Computed values

Crystal	Space group	System	measured	Functional	Result
monoclinic LiNpSn2Br8	P2/m, monoclinic	-	-	HSE06	calculated band gap 3.17 eV
hexagonal Sr3Ga2Al4	P-6m2, hexagonal	-	-	r2SCAN	plasma frequency 2.19 eV; rms Fermi velocity 3.86 ×10⁵ m/s; resistivity times mean free path 44.7 ×10⁻¹⁶ Ω m²; lowest plasma frequency 1.13 eV; highest plasma frequency 2.56 eV; resistivity times mean free path along best axis 33.5 ×10⁻¹⁶ Ω m²
rhombohedral Ba5La3S8	R-3m, rhombohedral	-	-	r²SCAN+rVV10	permittivity at 633 nm (ε1) 1.5; permittivity at 633 nm (ε2) 1.3
cubic ZrRhCuSn	F-43m, cubic	-	-	r2SCAN	calculated band gap 0.00 eV
tetragonal AgTl5	P4/mmm, tetragonal	constrained to the AgIn5 lattice	-	OFR2	density of states within about 0.2 eV of the Fermi level 0.442 states/eV per atom
monoclinic KLaW2O8	C2/m, monoclinic	-	-	r²SCAN with independent particles and HSE06's gap, at long wavelengths	long-wave birefringence by independent particles 0.027; long-wave refractive index by independent particles 2.00
tetragonal GdScGe	I4/mmm, tetragonal	-	-	PBEsol	current weighted mean free path at 300 K 3.4 nm
orthorhombic Sc6RhAl5	Cmmm, orthorhombic	-	-	r2SCAN	absorption of a small sphere in water (400 to 700 nm) 15 μm²/μm³; absorption of a small sphere in water (700 to 1350 nm) 4.0 μm²/μm³
Y6SbO12	R-3	(0001) surface, ending in 3 O over 3 O and 3 Y	-	r2SCAN	outer atoms move out from slab middle (O) -0.12 Å
rhombohedral CaZrO3	R-3, rhombohedral	-	-	r2SCAN	electron effective mass 2.70 electron masses
tetragonal RaSrSmCu3O6	P4mm, tetragonal	-	-	r2SCAN	formation energy -2.08 eV per atom
trigonal Li3LuAs2	P-3m1, trigonal	-	-	r2SCAN	electron density of states mass 0.99 m_e; effective density of conduction states at 300 K 2.5e+19 per cm³; distance to the next conduction band 1.97 eV; hole mass 0.31 m_e; hole density of states mass 0.49 m_e; effective density of valence states at 300 K 8.6e+18 per cm³
tetragonal Hf2TaCo	P4/mmm, tetragonal	-	-	r2SCAN	absorption of a small sphere in water (400 to 700 nm) 15 μm²/μm³; absorption of a small sphere in water (700 to 1350 nm) 4.3 μm²/μm³
tetragonal Sc2ZrIn	P4/mmm, tetragonal	-	-	r2SCAN	elastic constant (C11) 110 GPa; elastic constant (C12) 57.0 GPa; elastic constant (C13) 56.0 GPa; elastic constant (C33) 113 GPa; elastic constant (C44) 63.2 GPa; elastic constant (C66) 71.6 GPa
orthorhombic MoMnP	Pnma, orthorhombic	-	-	r2SCAN	elastic constant (C11) 343 GPa; elastic constant (C12) 192 GPa; elastic constant (C13) 99.1 GPa; elastic constant (C22) 315 GPa; elastic constant (C23) 134 GPa; elastic constant (C33) 307 GPa
tetragonal LaVO4	I4_1/amd, tetragonal	lanthanum self-interstitial	-	HSE06	transition level above valence band (+3/+2) 2.72 eV; transition level below conduction band (+3/+2) 1.87 eV
As2TeSe2	C2/m	-	As2TeSe2 (amorphous): optical gap 1.01 eV (optical absorption edge)	HSE06	calculated least direct gap 1.13 eV; calculated band gap with spin-orbit coupling 0.92 eV; calculated least direct gap with spin-orbit coupling 1.07 eV
Ba3Mg3Pd3Zn2Cd	Cm	-	-	HSE12s	density of states within about 0.4 eV of the Fermi level 0.494 states/eV per atom; energy of mixing from BaMgPdZn and BaMgPdCd in the R3m structure 1.358 meV/atom
LiAl3	Cmmm	-	-	PBEsol+D3(BJ)	volume 15.4 Å³ per atom
6H-ZnS	P6_3mc, hexagonal	at 4.5 gigapascals	ZnS (F-43m) at ambient pressure: static permittivity 8.9 (300 K, oscillator fit to infrared reflectivity)	PBEsol	static dielectric constant 8.4
tetragonal Na5Gd4Si4O16F	I-4, tetragonal	-	-	r2SCAN	shear modulus 49.8 GPa; Young's modulus 130 GPa; Poisson ratio 0.30; density 5.06 g/cm³; hydrostatic bulk modulus 111 GPa; universal anisotropy index 0.09
tetragonal Y5Ni2Ga	I4/mcm, tetragonal	-	-	r2SCAN	nearest neighbours (Ni–Ni) 2.66 Å; nearest neighbours (Y–Ni) 2.85 Å; nearest neighbours (Y–Ga) 3.20 Å
KRa4F10	I4/m	-	-	HSE06	sizes of the largest moments within atomic spheres (F) 0.12 μB
monoclinic SiTeS	P2_1/c, monoclinic	-	-	r2SCAN	magnetic moment 0.00 μB per atom